DFT results

cubic Gd<sub>2</sub>O<sub>3</sub>(110) covered by cubic ScPd<sub>3</sub>(110) was studied in r2SCAN+rVV10 with HSE06 band edges (remark: this method failed a lab check: a barrier's change between two metals on one substrate; 4f levels left out), where its Schottky barrier Φ<sub>n</sub> equals 1.22 eV and its Schottky barrier Φ<sub>p</sub> equals 4.17 eV.
Within PBEsol, B20 MnGe (+2% biaxial strain parallel to (111)) is found to have a mean density of states in a window of roughly ±0.2 eV centred on E<sub>F</sub> of 0.602 states/eV per atom, a spin polarisation in the vicinity of the Fermi level of 2.26 %, a largest single-site spin moment (m<sub>max</sub>) of 2.081 Bohr magnetons, a strain-induced change in total energy of 8.098 meV atom⁻¹ and a mean in-plane stress σ<sub>∥</sub> (positive = tensile) of 5.217 GPa. When unstrained MnGe (B20, P213) is measured, the ordered moment is 1.81 μB (for Mn, neutron powder diffraction).
Pb<sub>2</sub>Bi<sub>2</sub>O<sub>2</sub>S<sub>3</sub> in #12 was studied in r2SCAN+rVV10, where its K<sub>0</sub> equals 48 GPa.
trigonal Te(10-10) covered by hexagonal Tm(0001) was studied in r2SCAN+rVV10 with HSE06 band edges (remark: this method failed a lab check: a barrier's change between two metals on one substrate; 4f levels left out), where its Schottky barrier Φ<sub>n</sub> equals 0.304 eV and its Schottky barrier Φ<sub>p</sub> equals 0.108 eV.